DFT results

cesium manganese bromide (space group P6_3/mmc, #194) / DFT (r2SCAN) / spin contribution to the Mn magnetic moment 4.48 Bohr magnetons; vs experimental value: ordered moment = 3.5 μB (CsNiCl3 type, for Mn, 4.5 K)
tetragonal dimanganese antimonide / vdW-DF2 / spin contribution to the Mn magnetic moment 3.51 Bohr magnetons; vs experimental value: ordered moment = 2.13 μB (single crystal, for Mn, single-crystal neutron diffraction extrapolated to 0 K)
Al2Mn3Si3O12 (space group Ia-3d, #230) / revPBE+D3 (remark: D3 may have made this false) / spin contribution to the Mn magnetic moment 4.25 Bohr magnetons